With PET-MAD-S 1.6 (machine-learned potential), we obtain for K3Bi3Te2SSe3 in Cm, #8 an average volume per atom of 32.3 Å^3/atom.
With HISS, we obtain for TlTeS in Cmcm, #63 (at 4.5 GPa) (remark: doubtful: it relaxed to a cell whose proportions differ from the given one's by over 8%) an average volume per atom of 24.9 Å^3/atom.
With r2SCAN meta-GGA, we obtain for Mg2Ga2O3 in C2/m, #12 an average volume per atom of 11.6 Å^3/atom.
Calculations on rhombohedral S in R-3 (at 1 GPa) with rVV10 yield an average volume per atom of 22.0 Å^3/atom. In the lab, S (R-3) at ambient pressure shows a volume of 23.56 Å³/atom (183 K, diffraction).
Calculations on ScCuAuIn in F-43m, #216 with r2SCAN meta-GGA yield an average volume per atom of 17.7 Å^3/atom.
With DFT-LDA, we obtain for half-Heusler ZrCoAs (ε_biax = +2.4% in the (001) plane) an average volume per atom of 16.1 Å^3/atom.
Calculations on Mg2(BO3)F in Pnma, #62 with r2SCAN meta-GGA yield an average volume per atom of 9.7 Å^3/atom. In experiments on it, the volume is 9.69 Å³/atom (diffraction).
With r2SCAN meta-GGA, we obtain for beta-BaZn2P2 an average volume per atom of 21.3 Å^3/atom. Experiment gives it a volume of 21.37 Å³/atom (diffraction).
With SevenNet-l3i5 (machine-learned potential), we obtain for MnPt7 in Cmmm an average volume per atom of 15.3 Å^3/atom.
Calculations on MnNiCuGa in F-43m, #216 with r2SCAN meta-GGA yield an average volume per atom of 12.4 Å^3/atom.
With DFT (PBEsol), we obtain for NbWCu2Al4 in C222, #21 (P-4m2 ordered phase) an average volume per atom of 14.5 Å^3/atom.
Calculations on NaLi3U2Se6 in C2/m, #12 with r2SCAN meta-GGA yield an average volume per atom of 23.7 Å^3/atom.
With HSE06 hybrid DFT, we obtain for Ca3La2 in R-3m, #166 (at 2 GPa) an average volume per atom of 38.3 Å^3/atom.
With r2SCAN meta-GGA, we obtain for Tl2PtNp3O12 in R-3m, #166 an average volume per atom of 17.4 Å^3/atom.
Calculations on BaGeS2 in Pm, #6 with PET-OMAD-S (machine-learned potential) yield an average volume per atom of 25.4 Å^3/atom.
Calculations on RhNi4 in I4/mmm, #139 with rVV10 yield an average volume per atom of 11.9 Å^3/atom.
Calculations on YCoRhGe2 in I-4m2 with r2SCAN meta-GGA yield an average volume per atom of 16.8 Å^3/atom.
With r2SCAN meta-GGA, we obtain for Y4MgCu3 in Pmmm, #47 an average volume per atom of 22.2 Å^3/atom.
Calculations on Cs2MgMnH6 in P-3m1, #164 with r2SCAN meta-GGA yield an average volume per atom of 17.1 Å^3/atom.
Calculations on KGaSe2 in C2/c, #15 with r2SCAN meta-GGA yield an average volume per atom of 30.3 Å^3/atom.
Calculations on KCs2F3 in I4/mmm, #139 with MS1 yield an average volume per atom of 33.0 Å^3/atom.
Calculations on Al2Ge2O7 in P21/c with r2SCAN meta-GGA yield an average volume per atom of 11.4 Å^3/atom. Measurements on Al2Ge2O7 (C2/c) find a volume of 11.39 Å³/atom (diffraction).
With DFT (PBEsol), we obtain for LiRh2Si in Fm-3m an average volume per atom of 11.7 Å^3/atom.
With r2SCAN meta-GGA, we obtain for ScPdAuAl in F-43m an average volume per atom of 16.7 Å^3/atom.
With HSE06+D3, we obtain for In2SiTe in I-42d an average volume per atom of 30.5 Å^3/atom.
With r2SCAN meta-GGA, we obtain for La3Co2Ge3 in Cmcm, #63 an average volume per atom of 22.6 Å^3/atom.
With r²SCAN+rVV10, we obtain for Tl2Ho2USe6 in C2/m, #12 an average volume per atom of 30.7 Å^3/atom.
Calculations on Ti4Fe3Pd in P4/mmm, #123 with r2SCAN meta-GGA yield an average volume per atom of 14.1 Å^3/atom.
With r2SCAN meta-GGA, we obtain for Cs2RbPaO4 in P2/m an average volume per atom of 21.9 Å^3/atom.
Calculations on tin diselenide in P-4m2, #115 with rev-vdW-DF2 yield an average volume per atom of 30.3 Å^3/atom. In experiments on SnSe2 (P-3m1), the volume is 25.73 Å³/atom (diffraction).
Calculations on Sr2Ag9In3 in Cmcm with r2SCAN meta-GGA yield an average volume per atom of 21.7 Å^3/atom.
Calculations on orthorhombic Cu2MnGeS4 with HSE06 hybrid DFT yield an average volume per atom of 19.5 Å^3/atom.